First-principles data

Calculations on La on Nb's site in fergusonite LaNbO4 (space group C2/c) with r2SCAN with HSE06 band edges (remark: further charges may be stable) yield a ZPL of the conduction-band-to-defect transition (initial charge state -1) of 4.02 eV, a relaxation energy E<sub>rel</sub> (electron capture, initial charge -1) of 1.47 eV, a ⟨ħω⟩ (e⁻ capture, initial q = -1) of 59 meV, a S (Huang–Rhys, lower bound) for e⁻ capture at q = -1 of 24.9, a classical NMP barrier (e⁻ capture, initial charge state -1) of 1.10 eV and an emission peak energy for radiative electron capture in charge state -1 of 2.55 eV.
Calculations on monoclinic Ge<sub>2</sub>Mg<sub>2</sub>P<sub>3</sub>Sb (space group C2) with r2SCAN meta-GGA yield a lattice thermal conductivity along the most conductive direction at 300 K (BTE, r2SCAN) of 12.62 W/(m K).
With r2SCAN meta-GGA, we obtain for tetragonal In<sub>5</sub>PSb<sub>4</sub> (space group I-4) a lowest optical phonon frequency at Γ (imaginary shown as negative) of 51.27 cm^-1, an average lattice thermal conductivity at 300 K of 10.87 W/(m K), a lattice thermal conductivity perpendicular to the c axis at 300 K of 11.06 W/(m K), a κ<sub>L</sub> along the c axis at 300 K of 10.50 W/(m K) and an isotropic average of the lattice thermal conductivity tensor at 300 K in the absence of isotopic disorder of 10.91 W/(m K).
Calculations on B in place of Si at the interface of CoSi2(001) on Si(001), with half a plane of Co (1.69×10¹⁴ per cm²) with HSE06 hybrid DFT (remark: another sort of site lies lower; the Fermi level reaches a band edge; an idealized interface; the same calculation in r2SCAN failed its lab check) yield a ΔΦ<sub>Bn</sub> (doped − undoped) of 0.35 eV.
With r2SCAN meta-GGA, we obtain for Ca2RhGe2 (space group P4/mbm) a ⟨ε<sub>2</sub>^inter⟩ (800–2500 nm) of 17.
Calculations on monoclinic AuBr<sub>3</sub>Rb (space group C2/m) with r2SCAN+rVV10 yield an energy above hull (E<sub>hull</sub>) of 0.0 meV per atom, a cohesive energy of the solid of 2.78 eV/atom, a density of 5.35 g/cm3 and a formation energy per atom including spin-orbit coupling of -0.955 eV/atom.
With r2SCAN meta-GGA, we obtain for monoclinic Ba<sub>2</sub>GaPd<sub>6</sub>Si (space group C2/m) a Bader partial charge averaged over Ba sites of 1.32 e, a Bader partial charge averaged over Pd sites of -0.60 e, a Bader partial charge averaged over Ga sites of 0.29 e and a Bader partial charge averaged over Si sites of 0.65 e.
Calculations on orthorhombic MgRhZr (space group Pnma) with r2SCAN meta-GGA yield a real dielectric function ε<sub>1</sub>(633 nm) of 0.05 and an imaginary part of the dielectric function at 633 nm of 19.
Calculations on K3OI (space group Pm-3m) with r2SCAN+rVV10 yield a density of states effective mass for electrons of 0.35 mₑ, a CB effective density of states at 300 K of 5.2e+18 cm^-3, an E<sub>CB2</sub> − E<sub>CB1</sub> of 0.71 eV, a hole effective mass of 2.0 mₑ, a m*<sub>DOS</sub>,h of 5.4 mₑ and a N<sub>v</sub> at 300 K of 3.1e+20 cm^-3.
With r2SCAN+D3(BJ), we obtain for HgCl2 (space group Pnma) (+4.5% biaxial strain in the (100) plane) a theoretical lowest direct bandgap of 3.318 eV. Experimentally, unstrained HgCl2 (Pnma) has a band gap of 4.4 eV.
Calculations on KAgSe (space group P4/nmm) with r2SCAN+rVV10 yield an energy above hull (E<sub>hull</sub>) of 8 meV per atom, a cohesive energy of the solid of 3.06 eV/atom and a density of 4.93 g/cm3. Measurements on KAgSe (P4/nmm) find a density of 4.84 g/cm³ (PbFCl type, X-ray density, X-ray diffraction).
With HSE06 hybrid DFT, we obtain for monoclinic Se<sub>3</sub>SnZr (space group C2/m) a theoretical lowest direct bandgap of 1.18 eV, a theoretical E<sub>g</sub>^SOC of 1.09 eV and a theoretical smallest direct gap including spin–orbit coupling (SOC) of 1.15 eV. Experiment gives Se3SnZr (orthorhombic needle-like phase, Pnma) a band gap of 1.0 eV (single crystal, 300 K, spectroscopic ellipsometry).
With HSE06 hybrid DFT, we obtain for hydrogen at an interstitial site complexed with a native oxygen interstitial (H<sub>i</sub>–O<sub>i</sub>) in monoclinic hafnium dioxide an association energy (energy released on pairing) for E<sub>F</sub> = E<sub>v</sub> + E<sub>g</sub>/2 of 1.10 eV, an association energy (energy released on pairing) for n-type limit, E<sub>F</sub> = E<sub>c</sub> of -0.10 eV and an association energy (energy released on pairing) for neutral defects of 3.17 eV.
Calculations on orthorhombic MgPdSn<sub>2</sub> (space group Cmcm) with r2SCAN meta-GGA yield a reflectivity for light of wavelength 450 nm of 64 %, a reflectivity for light of wavelength 550 nm of 63 %, a reflectivity for light of wavelength 633 nm of 63 % and a reflectivity for light of wavelength 650 nm of 64 %.
Calculations on B2 NdTl with r2SCAN meta-GGA yield a Bader partial charge averaged over Nd sites of 1.23 e and a Bader partial charge averaged over Tl sites of -1.23 e.
With r2SCAN meta-GGA, we obtain for oxygen-site fluorine complexed with oxygen-site fluorine (F<sub>O</sub>–F<sub>O</sub>) in periclase (magnesium monoxide) a (+2/0) CTL above the VBM of 5.28 eV.